Simulation summary

1. Tl3AsSe3 (No. 160): vdW-DF2 isotropic Poisson's ratio 0.388, elastic constant C11 19.1 GPa, elastic constant C12 11.9 GPa, elastic constant C13 12.7 GPa; vs observed: C11 = 33.9 GPa (acoustic velocity)